First-principles data

When Ga3In4AgBa2 in P-4m2, No. 115 is calculated with r2SCAN, the computed energy band gap is 0.0 eV.
When RhRu2YC in P4/mmm, No. 123 is calculated with HSE06, the computed energy band gap is 0.0 eV.
We ran HSE06 on Ta3P6TeO24 in R3 and found that its computed energy band gap is 0.9 eV.
We ran HSE06 on Li5VP2O8F2 in P21/c, No. 14 and found that its computed energy band gap is 3.6 eV.
We ran DD-r2SCANH on antifluorite Li2S and found that its computed energy band gap is 5.5 eV.
We ran HSEsol on Sr2LuSbO6 in C2/m and found that its computed energy band gap is 5.3 eV.
When SnAu2Y2 in P42/mnm, No. 136 is calculated with HSE06, the computed energy band gap is 0.0 eV.
When a random solid solution of GeSSe (37.5% Se) in Pnma, No. 62 is calculated with HSE06, the computed energy band gap is 1.6 eV.
When Hf2Co21B6 in Fm-3m is calculated with r2SCAN, the computed energy band gap is 0.0 eV.
We ran HSE06 on Au2AgK2FrP2 in C2/m, No. 12 and found that its computed energy band gap is 1.5 eV.
When KBaAgHfS4 in P-42c is calculated with HSE06, the computed energy band gap is 2.7 eV.
We ran HSE06 on InNa3K2O4 in Pnnm, No. 58 and found that its computed energy band gap is 3.5 eV.
In the lab, VLuO4 (I41/amd) shows an optical gap of 3.76 eV (at an unstated temperature, by optical absorption, on a single crystal). We ran r2SCAN on VLuO4 in P4/nbm, No. 125 and found that its computed energy band gap is 2.5 eV.
When Ba5Bi3O in I4/mcm is calculated with r2SCAN, the computed energy band gap is 0.4 eV.
When CoOF in P41212, No. 92 (constrained to the TiOF lattice) is calculated with PBEsol, the computed energy band gap is 0.0 eV.
We ran r2SCANh on Ti8Sr7BaO24 in Pm-3m, No. 221 and found that its computed energy band gap is 3.1 eV.
We ran PBEsol+U on ZnHg3MgTe5 in R3m, No. 160 and found that its computed energy band gap is 0.0 eV.
When CdLa3O in Pm-3m is calculated with PBEsol, the computed energy band gap is 0.0 eV.
We ran HSE06 on CdSeO3 in P21/c and found that its computed energy band gap is 5.1 eV.
When Bi2SrRa3O9 in P-3m1, No. 164 is calculated with HSE06, the computed energy band gap is 1.3 eV.
When Ba4Ir3O10 in P21/c is calculated with HSE06, the computed energy band gap is 0.7 eV.
We ran DD-r2SCANH on CSe2 in Pa-3, No. 205 and found that its computed energy band gap is 4.9 eV.
When Ga2Eu3As4 in C2/c, No. 15 is calculated with HSE06, the computed energy band gap is 0.6 eV.
We ran HSE06 on NOPF6 in P21, No. 4 and found that its computed energy band gap is 4.7 eV.